DFT results

Within r²SCAN, SnNbS$_2$ in #194 is found to have a G-modulus of 32 GPa and a tensile modulus of 85 GPa.
Within GGA-PBEsol, a ruthenium dopant on a rhodium site in O3-NaRhO$_2$ in #166 (doped at 1 in 7, biaxially strained by +0.75% in the (0001) plane) is found to have a lattice parameter along the a axis of 3.145 Å, a lattice parameter c of 15.13 Å, a mean dopant–neighbour distance over the 6 closest atoms of 2.064 Å and a change in cell volume per atom of 0.028 %.
Hf$_2$Cr$_3$N$_5$ in #139 was studied in PET-OMat-S (machine-learned potential) (remark: not the ground state), where its formation enthalpy equals -1.0 eV per atom.
RbLiCd$_2$Bi$_2$ in #164 was studied in GGA-PBEsol, where its formation enthalpy equals -0.3 eV per atom.
Within r2SCAN+U, LiFeF$_3$ in #70 is found to have a mass per unit volume of 3.54 g cm⁻³.
In experiments on GaP0.6As0.4 (alloy, F-43m), the smallest direct gap is 2.16 eV (polycrystal, 1e+17 carriers per cm³, 300 K, electroreflectance). Ga5P3As2 in I-4m2 was studied in HSE, where its computed smallest valence-to-conduction band gap at the same k-point equals 1.863 eV.
A sheet of SnSeTe was studied in PET-OMat-S (machine-learned potential), where its lowest zone-center optical phonon frequency (negative if imaginary) equals 20.99 cm⁻¹.
ordered Mg$_{0.5}$Zn$_{0.5}$O in #156 (under uniaxial strain of +1% in the [0001] direction) was studied in GGA-PBEsol, where its mean transverse normal strain equals -0.315 %.
Within r2SCAN+rVV10, KCaIBr$_2$ in #63 is found to have a net magnetic moment μ of 0.0 Bohr magnetons per atom.
In the lab, Sb2O3 (Fd-3m) shows a volume of 17.34 Å³/atom (diffraction). Sb$_2$O$_3$ (antimony trioxide) in #217 was studied in GGA-PBE, where its average volume per atom equals 32 Å³/atom.
Within r2SCAN+rVV10, BaNiO3-type barium zirconium selenide is found to have a mass per unit volume of 5.46 g cm⁻³, a decomposition energy ΔE$_d$ (compound minus competing phases) of 76 meV per atom, a cohesion energy of 5.15 eV per atom and a Fermi-level density of states of 0.04 per eV per atom.
Rh$_3$Ag/Rh(111) at 100 °C was studied in RPBE harmonic vibrations, where its C–O stretch frequency of on-top CO equals 2014 cm⁻¹.
Within HSE, elpasolite K$_2$LiAlH$_6$ is found to have a computed E$_g$ (direct) of 4.03 eV.
CsLiMoO$_4$ (cesium lithium molybdate) in #146 was studied in r2SCAN+rVV10, where its low-frequency dielectric constant equals 6.
Within r2SCAN, CuGaO$_2$ doped with magnesium (10^20.7 atoms/cm³) and silver (10^17.4 atoms/cm³) and grown in 10^−0.5 bar of hydrogen at 1100 °C, copper share 1 and anion share 0.6 (remark: hydrogen from H2 or its compound with the anion, whichever gives it the lower chemical potential) is found to have a common logarithm of the number of holes per cubic centimeter of 20.28 and a supersaturation in energy terms of -0.602 eV.
Within LDA, a sheet of CdI2-type hafnium diselenide (number of layers: 2) is found to have a cleavage energy of 0.2 J/m².